r2SCAN run on Bi2CuTiO6 (space group P21/c) finished: hole mass (at 27° from the normal to the bc plane) = 0.80 m_e, hole mass (along b) = 1.8 m_e, hole mass (at 7° from [10−1]) = 2.6 m_e
r²SCAN+rVV10 run on CuSO4·5H2O (space group P-1) finished: hole mass (at 19° from the normal to the ab plane) = 15 m_e
r²SCAN+rVV10 run on AgIn2Te3At (space group Cm) finished: hole mass (along b) = 0.21 m_e, hole mass (at 3° from the normal to the ab plane) = 1.2 m_e, hole mass (at 3° from a) = 16 m_e
r2SCAN run on Sr3Hf2O7 (space group Ccce) finished: hole mass (along b) = 1.3 m_e, hole mass (along c) = 4.1 m_e, hole mass (along a) = 5.3 m_e
r2SCAN run on Na2PtRh2O6 (space group C2/m) finished: hole mass (along a) = 4.4 m_e, hole mass (along b) = 5.5 m_e, hole mass (normal to the ab plane) = 16 m_e
r2SCAN run on La8Cu3O16 (space group P-1) finished: hole mass (along a) = 1.3 m_e, hole mass (at 2° from the normal to the ac plane) = 2.3 m_e, hole mass (at 3° from the normal to the ab plane) = 6.8 m_e
r²SCAN+rVV10 run on stannite Cu2HgSiTe4 finished: hole mass (in the ab plane) = 0.47 m_e, hole mass (along c) = 0.44 m_e
r²SCAN+U run on Li2Fe4O3F8 (space group P-1) finished: hole mass (at 4° from b) = 1.4 m_e, hole mass (at 12° from a) = 12 m_e
r2SCAN run on Na5TcO4F2 (space group Amm2) finished: hole mass (along b) = 5.8 m_e, hole mass (along c) = 14 m_e
r²SCAN+rVV10 run on C6H2Cl3NO2 (space group P-1) finished: hole mass (along b) = 2.0 m_e, hole mass (at 7° from a) = 12 m_e
r²SCAN+rVV10 run on C16H13N3O4 (space group P-1) finished: hole mass (at 4° from a) = 3.1 m_e, hole mass (at 10° from b) = 9.6 m_e
r2SCAN run on CuAu2PS4 (space group P1) finished: hole mass (at 18° from [10−1]) = 0.34 m_e, hole mass (at 20° from b) = 0.44 m_e, hole mass (at 9° from [111]) = 2.0 m_e
r2SCAN run on BaCa2F6 (space group C2/m) finished: hole mass (along b) = 4.0 m_e
r2SCAN run on SiO2 (space group Imma) finished: hole mass (along a) = 0.97 m_e, hole mass (along c) = 2.0 m_e
r2SCAN run on Zr3Ru4Sn (space group R-3m) finished: hole mass (in the ab plane) = 0.19 m_e, hole mass (along c) = 0.27 m_e
r2SCAN run on Ca3Al2As4 (space group C2/c) finished: hole mass (at 3° from the normal to the ab plane) = 0.18 m_e, hole mass (along b) = 0.61 m_e, hole mass (at 3° from a) = 0.82 m_e
r2SCAN run on SrLa2HfO6 (space group R3) finished: hole mass (in the ab plane) = 2.4 m_e, hole mass (along c) = 6.8 m_e
r²SCAN+U run on Li5NiF8 (space group Cmmm) finished: hole mass (along c) = 24 m_e, hole mass (along a) = 24 m_e, hole mass (along b) = 28 m_e
r²SCAN+rVV10 run on (SCl3)(AsF6) (space group P212121) finished: hole mass (along a) = 11 m_e, hole mass (along c) = 16 m_e, hole mass (along b) = 26 m_e
r²SCAN+rVV10 run on Cs4OI2 (space group I4/mmm) finished: hole mass (in the ab plane) = 0.79 m_e
r2SCAN run on Fr2SnO3 (space group Cmcm) finished: hole mass (along b) = 4.5 m_e, hole mass (along c) = 5.5 m_e, hole mass (along a) = 16 m_e
r2SCAN run on Rb2K3OsO6 (space group C2/m) finished: hole mass (along b) = 11 m_e, hole mass (at 15° from the normal to the bc plane) = 13 m_e
r2SCAN run on Ba5Ga6F2 (space group P-3c1) finished: hole mass (in the ab plane) = 0.73 m_e, hole mass (along c) = 1.2 m_e
r2SCAN run on RbMnOsO6 (space group P312) finished: hole mass (in the ab plane) = 45 m_e
r2SCAN run on Na5Hf2F13 (space group C2/m) finished: hole mass (along b) = 2.2 m_e
r2SCAN run on K2Zn2Mo3O12 (space group P21/c) finished: hole mass (at 9° from the normal to the bc plane) = 27 m_e, hole mass (at 9° from c) = 49 m_e
r2SCAN run on LiSr2TcO6 (space group P21/c) finished: hole mass (at 6° from a) = 3.2 m_e, hole mass (along b) = 3.4 m_e, hole mass (at 6° from the normal to the ab plane) = 3.6 m_e
r²SCAN+U run on Cu7V6O19 (space group P-1) finished: hole mass (at 6° from [111]) = 5.2 m_e, hole mass (at 25° from [01−1]) = 14 m_e, hole mass (at 21° from a) = 15 m_e
r2SCAN run on Ba2SrTeO6 (space group C2/m) finished: hole mass (at 5° from a) = 3.4 m_e, hole mass (at 5° from the normal to the ab plane) = 4.5 m_e, hole mass (along b) = 4.9 m_e
r²SCAN+rVV10 run on KLiNpTe3 (space group P21/m) finished: hole mass (along b) = 0.94 m_e, hole mass (at 17° from the normal to the ab plane) = 8.3 m_e, hole mass (at 17° from a) = 17 m_e
r²SCAN+rVV10 run on Bi2Se3 (space group P21/m) finished: hole mass (along b) = 0.63 m_e, hole mass (along a) = 0.80 m_e, hole mass (normal to the ab plane) = 5.1 m_e [observed: Bi2Se3 (R-3m): hole mass = 0.24 m_e (in the basal plane, magneto-transport)]
r²SCAN+rVV10 run on C13H12O5 (space group P21) finished: hole mass (along b) = 9.4 m_e, hole mass (at 7° from c) = 36 m_e